{"compound": "TiMgCu2O4", "space_group": "C2/m, No. 12", "method": "r2SCAN+U, of the electrons alone, at long wavelengths", "refractive index anisotropy (Δn)": 0.178, "refractive index n": 2.396}
{"compound": "β-Ga2Se3", "space_group": "Cc", "experimental value": "Ga2Se3 (F-43m): refractive index = 2.7 (Wemple-DiDomenico fit to the index from reflectance below the gap)", "method": "r2SCANh, of the electrons alone, at long wavelengths", "refractive index anisotropy (Δn)": 0.064, "refractive index n": 2.561}
{"compound": "AlCdSbTe", "space_group": "Pca21, No. 29", "method": "r2SCANh, of the electrons alone, at long wavelengths", "refractive index anisotropy (Δn)": 0.030, "refractive index n": 2.870}
{"compound": "SrCaO4", "space_group": "C2, No. 5", "method": "r2SCANh, of the electrons alone, at long wavelengths", "refractive index anisotropy (Δn)": 0.150, "refractive index n": 1.729}
{"compound": "CBBF", "space_group": "R32, No. 155", "experimental value": "size of the birefringence = 0.064 (at 400 nm)", "method": "r2SCANh, of the electrons alone, at long wavelengths", "refractive index anisotropy (Δn)": 0.057, "refractive index n": 1.485}
{"compound": "Ti2MnCu2O8", "space_group": "Pmn21, No. 31", "method": "HSE06, on the structure from r2SCAN+U, of the electrons alone, at long wavelengths", "refractive index anisotropy (Δn)": 0.342, "refractive index n": 2.334}
{"compound": "HfNb4O8", "space_group": "P63/mmc", "method": "HSE06, of the electrons alone, at long wavelengths", "refractive index anisotropy (Δn)": 1.197, "refractive index n": 2.982}
{"compound": "dysprosium pyrogermanate", "space_group": "C2/m, No. 12", "method": "HSE06, of the electrons alone, at long wavelengths", "refractive index anisotropy (Δn)": 0.042, "refractive index n": 1.773}